First-principles data

Formula, Space group, Case, Functional, Remark, Result, measured
CSiGe2, P-4m2, -, PET-OMAD-S (machine-learned potential), without LO-TO splitting, highest zone-center phonon frequency 588 cm-1, -
Hf2ZrNbS8, P-42m, under an applied pressure of 5 GPa, DFT-PBE, -, calculated band gap 0.00 eV, -
BaMg2Sb2, P-3m1, under an applied pressure of 4.5 GPa, LAK, -, volume 30.5 Å³/atom, BaMg2Sb2 (P-3m1) at ambient pressure: volume = 31.92 Å³/atom (diffraction)
CoO, P63/mmc, -, r²SCAN+U, -, formation energy -1.21 eV/atom, CoO (Fm-3m): formation enthalpy = -237.9 kJ/mol
Hf3Ge, Pm-3n, -, PET-OMAD-S (machine-learned potential), -, bulk modulus 111 GPa, -
Hf6OsTe2, P-62m, -, rev-vdW-DF2, -, net magnetic moment 0.00 μB/atom, -
ZrNbSi, P4/nmm, -, DFT-r2SCAN, -, formation energy -0.80 eV/atom, -
MnCuSeAt, P3m1, -, DFT-HSE06, -, calculated band gap 2.42 eV, -